MoKCs$_{2}$BrF$_{5}$ (I4mm), (001) in-plane biaxial strain of +3%
functional: M08-HX
calculated energy band gap: 5.8 eV

Au$_{4}$Si (gold silicide) (I$\bar{4}$2m), uniaxially strained by -4.5% along [110]
functional: PBEsol
calculated energy band gap: 0.0 eV

Sb$_{2}$TeBr (R$\bar{3}$m)
functional: HSEsol
calculated energy band gap: 0.3 eV

BiPuO4 (R-3m)
functional: HSE06
calculated energy band gap: 1.9 eV

WTa2S4Se2 (P3m1)
functional: HSE06+D3(BJ)
calculated energy band gap: 0.0 eV

Fe$_{2}$RuIr$_{6}$ intermetallic (P$\bar{1}$)
functional: HSE06
calculated energy band gap: 0.0 eV

Ni$_{4}$Mo$_{3}$WS$_{16}$ (nickel molybdenum tungsten sulfide) (C2)
functional: HSE06
calculated energy band gap: 0.0 eV

CaMoO$_{4}$ (calcium molybdenum oxide) (I4$_{1}$/a), at p = 16 GPa
functional: HSE06
calculated energy band gap: 5.0 eV
observed: CaMoO4 (I41/a) at ambient pressure: band gap 4.76 eV (single crystal, optical absorption edge)

K$_{8}$In$_{11}$ intermetallic (R$\bar{3}$c)
functional: HSE06
calculated energy band gap: 0.0 eV

In$_{6}$WO$_{12}$ (indium tungsten oxide) (R$\bar{3}$), uniaxially strained by +2.4% along [0001]
functional: r2SCAN
calculated energy band gap: 2.6 eV

Ba$_{6}$Zn$_{6}$ZrS$_{14}$ (barium zinc zirconium sulfide) (I4/mcm)
functional: HSE06
calculated energy band gap: 2.7 eV

BaAuSnTe$_{3}$ (barium gold tin telluride) (P2$_{1}$/m)
functional: HSE06
calculated energy band gap: 0.0 eV

ordered Mg$_{0.5}$Hg$_{0.5}$Sb (P2$_{1}$/c)
functional: HSE06
calculated energy band gap: 0.6 eV

RaPbF$_{6}$ (radium lead fluoride) (P2$_{1}$/c)
functional: r2SCAN
calculated energy band gap: 3.4 eV

CrTa2O5N (Cmmm)
functional: HSE06
calculated energy band gap: 2.9 eV

NiAlCl6 (C2/m), +4.5% biaxial strain in the (100) plane
functional: HSEsol
calculated energy band gap: 0.8 eV

SrFe$_{2}$O$_{6}$ (strontium iron oxide) (P$\bar{3}$1m)
functional: HSE06
remark: not the ground state
calculated energy band gap: 2.3 eV

InGeSe (R$\bar{3}$m)
functional: GW (G₀W₀@HSE06)
calculated energy band gap: 1.0 eV

ordered Ba$_{2}$Zn$_{0.5}$Cd$_{0.5}$ (P4/nmm), superlattice period 2 + 2
functional: HSE06
calculated energy band gap: 0.0 eV

Rb2U3PuO12 (R-3m)
functional: r2SCAN+U
calculated energy band gap: 1.8 eV

SrZrWO$_{6}$ (strontium zirconium tungsten oxide) (P$\bar{3}$1c)
functional: HSE06
calculated energy band gap: 5.1 eV

ScYTe$_{2}$Se$_{2}$ (C2/c)
functional: HSE06
calculated energy band gap: 1.1 eV

ordered PtSe$_{0.5}$S$_{0.5}$ (P$\bar{4}$)
functional: HSE06
calculated energy band gap: 1.1 eV

TaCaNO2 (I4/mcm)
functional: GAM
calculated energy band gap: 1.2 eV
observed: TaCaNO2 (alloy, Pnma): band gap 2.48 eV (diffuse reflectance)

Sc$_{4}$RhAl$_{12}$ intermetallic (Im$\bar{3}$m)
functional: r2SCAN
calculated energy band gap: 0.0 eV

Cs$_{2}$KMn$_{2}$Br$_{7}$ (cesium potassium manganese bromide) (I4/mmm)
functional: HSE06
calculated energy band gap: 4.5 eV

AcInP$_{2}$O$_{8}$ (P$\bar{3}$)
functional: HSE06
calculated energy band gap: 6.3 eV

NiFe$_{3}$V$_{2}$P$_{6}$O$_{24}$ (P1)
functional: HSE06
calculated energy band gap: 1.8 eV

antiperovskite Sr3SnO (Pm-3m), +3% shear strain between [110] and [001]
functional: SOGGA11-X
calculated energy band gap: 1.4 eV

Al$_{2}$TeSe$_{4}$ (I4/m), (001) in-plane biaxial strain of +2%
functional: PBEsol
calculated energy band gap: 1.4 eV

SnAs2Se4 (Cmcm)
functional: r2SCAN
calculated energy band gap: 0.1 eV

RbBO$_{2}$ (R$\bar{3}$c)
functional: HSE06+D3
calculated energy band gap: 5.8 eV